{"formula": "tetragonal Ga₂Pd₉Y", "sg": "P4/mmm", "xc": "r2SCAN", "volume [Å³/atom]": 15.5}
{"formula": "orthorhombic TiSrSi₂O₇", "sg": "Cmcm", "case": "+0.75% strain applied along the [001] axis", "xc": "HISS", "volume [Å³/atom]": 12.4}
{"formula": "half-Heusler MgNaP", "sg": "F4̄3m", "xc": "rSCAN", "volume [Å³/atom]": 21.1}
{"formula": "WMoSn", "sg": "I4/mmm", "case": "-0.5% biaxial strain in the (001) plane", "xc": "PBEsol", "volume [Å³/atom]": 18.3}
{"formula": "rhombohedral Mo₂BaRb₂O₈", "sg": "R3̄m", "xc": "r2SCAN", "volume [Å³/atom]": 18.2}
{"formula": "monoclinic molybdenum diphosphide", "sg": "C2/m", "case": "(001) plane strained biaxially by +1.5%", "xc": "HISS", "volume [Å³/atom]": 14.4}
{"formula": "tetragonal dimanganese arsenide", "sg": "P4/nmm", "observed": "volume = 14.86 Å³/atom (diffraction)", "xc": "PET-OMat-S (machine-learned potential)", "volume [Å³/atom]": 13.9}
{"formula": "monoclinic C₁₁H₁₄BCoF₄", "sg": "Cc", "xc": "r2SCAN+rVV10", "volume [Å³/atom]": 8.7}
{"formula": "WMo", "sg": "Cmme", "xc": "EAM (force field)", "volume [Å³/atom]": 15.8}
{"formula": "TiIn4N5", "sg": "I-4m2", "xc": "r2SCAN+rVV10", "volume [Å³/atom]": 14.8}
{"formula": "monoclinic MgY₂NSe₂F", "sg": "P2₁/m", "xc": "r2SCAN+rVV10", "volume [Å³/atom]": 19.0}
{"formula": "triclinic PtCoSr₂O₆", "sg": "P1̄", "xc": "r2SCAN+U", "volume [Å³/atom]": 12.1}
{"formula": "CaTaNbIr3", "sg": "I4/mmm", "xc": "PBEsol", "volume [Å³/atom]": 16.8}
{"formula": "orthorhombic Mo₄W₃Ta", "sg": "Pmmm", "case": "(100) plane strained biaxially by +0.75%", "xc": "HSE06", "volume [Å³/atom]": 16.0}
{"formula": "Pb2Cd2S3Te", "sg": "R3m", "xc": "HISS", "volume [Å³/atom]": 31.5}
{"formula": "tetragonal PbSr₃Se₄", "sg": "P4/mmm", "case": "(001) plane strained biaxially by +1%", "xc": "SevenNet-0+D3(BJ) (machine-learned potential)", "volume [Å³/atom]": 30.3}